Simulation summary

formula & space group & system & functional & volume [Å³ per atom] & experiment \\
\hline
Bi₂GeTe₄ & R3̄m, rhombohedral & -2.4% strain applied along the [112̄0] axis & DFT-LDA & 31 & unstrained Bi2GeTe4 (R-3m): volume = 29.61 Å³/atom (diffraction) \\
ordered Hg₀.₂₅Cd₀.₇₅S₀.₇₅Te₀.₂₅ & R3m, rhombohedral & - & SOGGA & 27 & - \\
CaPb7 & P4/mmm & - & r2SCAN meta-GGA & 31 & - \\
Ca₂LiOSb & P4/mmm, tetragonal & - & DFT (PBEsol) & 19 & - \\
ReTa₄Te₁₀ & Cm, monoclinic & +2% equibiaxial strain in (001) & r2SCAN+rVV10 & 28 & - \\
GeSiC & Imm2 & +3% uniaxial strain along [100] & HSE06 hybrid DFT & 14 & - \\
LaSbSiSn & Pmmm, orthorhombic & - & PET-OMat-S (machine-learned potential) & 25 & - \\
C₆H₄BrNO₃ & P2₁/c, monoclinic & - & r2SCAN+rVV10 & 12 & volume = 12.58 Å³/atom (293 K, diffraction) \\